Crystal	Space group	Functional	V/N [Å^3/atom]	experiment
SrZn5	P6/mmm	optB86b-vdW	19.5	SrZn5 (Pnma): volume = 19.59 Å³/atom (diffraction)
monoclinic Sc<sub>2</sub>Pd<sub>5</sub>Au<sub>5</sub>	C2/m	r²SCAN	16.5	-
monoclinic Cu<sub>2</sub>Al<sub>2</sub>TeSe<sub>3</sub>	C2	r²SCAN	23.0	-
MgGa3GeN5	C2221	r²SCAN	11.5	-
monoclinic CH<sub>7</sub>P<sub>7</sub>O<sub>4</sub>	Pc	rVV10	14.7	-
rhombohedral K<sub>2</sub>Sn<sub>2</sub>O<sub>3</sub>	R-3m	HSE06	21.6	volume = 21.28 Å³/atom (diffraction)
MgNi6Al5	Immm	r²SCAN	12.0	-
monoclinic Al<sub>2</sub>Ge<sub>3</sub>N<sub>4</sub>	P2<sub>1</sub>/m	r²SCAN	13.1	-